* LiSrPo3 (C2221): r²SCAN+rVV10 theoretical bandgap 0.00 eV
* rock-salt strontium sulphide (Fm-3m, No. 225), +3.6% (001) biaxial strain: PBE theoretical bandgap 2.47 eV; vs measured: unstrained SrS (face-centred cubic, Fm-3m): band gap = 4.3 eV
* CuAu-ordered GaAlN2 (P-4m2): HSE06 theoretical bandgap 4.18 eV
* O1 S1 Ti1 (P2_13, No. 198), in the unit cell of ZrOS: mBJ theoretical bandgap 2.08 eV
* ThTiO4 (I41/a), start: r²SCAN: GW (G₀W₀@r²SCAN) theoretical bandgap 5.88 eV
* F1 O2 Os1 (P2_1/c, No. 14): r²SCAN+rVV10 theoretical bandgap 0.31 eV
* Ag3 Ga1 O3 (R32, No. 155): r2SCAN theoretical bandgap 0.00 eV
* YTaO4 (yttrium orthotantalate) (P2/c, No. 13), (010) surface plane, film thickness 5.4 Å: PBE0@PBE theoretical bandgap 7.48 eV; vs measured: YTaO4 (P2/c): optical gap = 5.1 eV (at an unstated temperature, from absorption and luminescence, on a powder)